| Formula | Space group | System | Functional | Cell volume per atom [Å³/atom] | experiment |
|---|---|---|---|---|---|
| Ni3Mn3Te2O16 | Cm | - | r²SCAN+U | 10.9 | - |
| intermetallic MgGa₆Al₂ | #15 | - | r2SCAN | 18.2 | - |
| Ca0.625Sr0.375SiO3 | P-1 | random alloy | r2SCAN | 13.1 | - |
| calcium chromium vanadium oxide Ca₁₂CrV₇O₃₂ | #1 | - | r2SCAN | 12.6 | - |
| lanthanum silver silicide La₂AgSi | #225 | - | PBEsol | 25.4 | - |
| intermetallic TiW₂₃Rh₄₈ | #6 | - | r2SCAN | 14.3 | - |
| rhombohedral perovskite lanthanum aluminium oxide | - | (101̄0) biaxial strain, ε = +0.8% | r2SCAN | 11.0 | unstrained LaAlO3 (R-3c): volume 11.05 Å³/atom (diffraction) |
| Ca3Rh2In2 | Pbcm | - | r2SCAN | 24.4 | - |